First-principles data

Within r2SCAN, ScNiGa2 (Cmcm) is found to have a vibrational free energy at 50 K of 33 meV per atom, a vibrational free energy at 100 K of 30 meV per atom, a vibrational free energy at 200 K of 14 meV per atom, a vibrational free energy at 298 K of -14 meV per atom, a vibrational free energy at 600 K of -140 meV per atom and a vibrational free energy at 1000 K of -367 meV per atom.
Within r2SCAN, Ta2Cr3Ga (R-3m) is found to have a calculated Eg of 0.00 eV.
Within r2SCAN, a (1 2 3)-oriented surface of Y3Ag3Ga8 (Immm) (outermost layer Ga, subsurface Ga and YAgGa) is found to have a Ga surface-atom displacement along the outward normal, referenced to the slab center of 0.02 Å.
Ti2RuPt (Cmcm) was studied in r2SCAN, where its ⟨V_Bader⟩(Ti) equals 9.3 Å³, its ⟨V_Bader⟩(Ru) equals 19.1 Å³ and its ⟨V_Bader⟩(Pt) equals 22.6 Å³.
Ti2IBr3 (Pmn21) was studied in r²SCAN+U+rVV10 shifted to the HSE06 gap, where its calculated blueshift of the absorption onset from the bandgap equals 0.18 eV, its direct absorption edge (α = 10 μm⁻¹) equals 3.78 eV, its absorption coefficient at 589 nm from direct transitions equals 0.00 per μm and its ideal solar cell efficiency η (thickness L = 0.5 μm, direct absorption) equals 6.1 %.
Sc6P2Te3Se (C2/m) was studied in r2SCAN, where its unscreened free-electron (Drude) plasma energy equals 2.40 eV, its unscreened plasma energy (minimum over polarisation directions) equals 1.62 eV, its lowest plasmon energy equals 17.33 eV, its solar-weighted absorptance of an optically thick sample equals 59 %, its T_vis of a 10 nm film equals 51 % and its hyperbolic spectral bandwidth Δ(ħω) equals 0.49 eV.
NiSn3F9 (Cc) was studied in HSE06, where its calculated smallest valence-to-conduction band separation at the same k-point equals 1.62 eV and its calculated band-gap energy (incl. SOC) equals 1.47 eV.
Sc6Ni7Zn16 (Fm-3m) was studied in r2SCAN, where its Re(ε) at 633 nm equals -4.0 and its Im(ε) at 633 nm equals 15.
IrPSeS3 (C2/m) was studied in r²SCAN+rVV10, where its average volume per atom equals 20.8 Å³/atom.
Within r²SCAN with HSE06 band edges, the Mg vacancy in bridgmanite (MgSiO3) (Pnma) (remark: further charges may be stable) is found to have a ZPL (e⁻ capture at q = -1) of 5.80 eV, a reorganization energy for electron capture by the q = -1 defect of 1.53 eV, an average phonon energy for electron capture in charge state -1 of 83 meV, a lower bound to the Huang-Rhys S factor for electron capture at a centre in charge state -1 of 18.4, a configuration-coordinate crossing-point barrier for electron capture by the -1 charge state of 2.96 eV and a peak photon energy emitted if electron capture by the -1 charge state is radiative of 4.26 eV.
Experiment gives Co2VGa (Fm-3m) a = 5.779 Å. Heusler Co2VGa was studied in HSE06, where its cell length a equals 5.835 Å.
CaPdNiP2 (I-4m2) (+3.6% uniaxial strain along [001], other dimensions held) was studied in LDA, where its average DOS within approximately ±0.2 eV of the Fermi level equals 0.482 states/eV per atom.